Computed values

RbB2AsO6 (Pna21) | r²SCAN | cell volume per atom: 14.3 Å^3/atom
Ni3Pt4 (R3) | r²SCAN | cell volume per atom: 13.6 Å^3/atom
GdNiPb2 (P4/nmm) | PBEsol | cell volume per atom: 22.9 Å^3/atom
ordered Na0.5Li0.5ScS2 (P3m1), at 4 GPa | PBEsol | cell volume per atom: 17.6 Å^3/atom
CaAu2Zn5 (Immm) | SevenNet-l3i5 (machine-learned potential) | cell volume per atom: 18.9 Å^3/atom
CTe2 (Pbcn), at 2 GPa | r²SCAN+D3(BJ) | cell volume per atom: 29.1 Å^3/atom
Mg2Ag2In (P4/mbm) | PET-OMat-S (machine-learned potential) | cell volume per atom: 20.4 Å^3/atom
CaGe4O9 (C2), (010) in-plane biaxial strain of -1% | MACE-MPA-0 (machine-learned potential) | cell volume per atom: 12.5 Å^3/atom
Sn (Cmcm) | r²SCAN (remark: doubtful: it relaxed to a cell whose proportions differ from the given one's by over 8%) | cell volume per atom: 28.4 Å^3/atom; vs experiment: Sn (I41/amd): volume 27.06 Å³/atom (298 K, diffraction)
antiperovskite Gd3AlC | r²SCAN | cell volume per atom: 24.2 Å^3/atom
MgCoO2 (P21/m) | r²SCAN+U | cell volume per atom: 9.5 Å^3/atom
MnCo3Ge2 (P-3m1) | r²SCAN | cell volume per atom: 11.7 Å^3/atom
Al2CTe (I-42d) | r²SCANh | cell volume per atom: 18.6 Å^3/atom
Ag2CuSbTe4 (I-42m) | r²SCAN+rVV10 | cell volume per atom: 30.7 Å^3/atom
AgHfF6 (C2/m) | r²SCAN | cell volume per atom: 17.9 Å^3/atom
Ag7Sn (Fm-3m) | r²SCAN+SOC | cell volume per atom: 18.0 Å^3/atom